Calculated properties

Within MACE-MPA-0 (machine-learned potential), Al2CuNi3Ti2 [P-4m2] is found to have a volume per atom of 13.0 Å3/atom.
sodium tetrafluoroantimonate (NaSbF4) [P21/c] was studied in r²SCAN+rVV10, where its volume per atom equals 14.7 Å3/atom. When it is measured, the volume is 15.83 Å³/atom (diffraction).
Within GFN1-xTB (tight binding), AlBiIn4P4 [Imm2] is found to have a volume per atom of 27.7 Å3/atom.
Within r2SCAN meta-GGA, AcFe2Ge2 [C2/m] is found to have a volume per atom of 19.7 Å3/atom.
kagome Fe3Sn2 was studied in revPBE+D3, where its volume per atom equals 15.4 Å3/atom.
Within r2SCAN meta-GGA, TlAc(SeO4)2 [C2/m] is found to have a volume per atom of 18.3 Å3/atom.
Within BLYP, C2O6SrZn [R-3] is found to have a volume per atom of 12.5 Å3/atom.
As2CsKPb2 [P3m1] was studied in rSCAN, where its volume per atom equals 35.8 Å3/atom.
Within r²SCAN+rVV10, HfNI [R-3m] is found to have a volume per atom of 20.6 Å3/atom.
Ge3La7 [P63mc] was studied in r2SCAN meta-GGA, where its volume per atom equals 32.2 Å3/atom.
Au4La2MgSn3 [P-4m2] was studied in r2SCAN meta-GGA, where its volume per atom equals 23.9 Å3/atom.
Ga8Bi3Sb5 [P1] was studied in r²SCAN+rVV10, where its volume per atom equals 29.6 Å3/atom.
Within r²SCAN+rVV10, Au2Br8KPu [P-1] is found to have a volume per atom of 32.5 Å3/atom.
Within r2SCAN meta-GGA, Ga2Hf3N2V [P3m1] is found to have a volume per atom of 14.6 Å3/atom.
Within r²SCAN+rVV10, CuGaLaNi [R3m] (+1.5% uniaxial strain along [1-100]) is found to have a volume per atom of 18.7 Å3/atom.
BaNa2S2Se2Sn [C2] was studied in PET-OMAD-S (machine-learned potential), where its volume per atom equals 27.7 Å3/atom.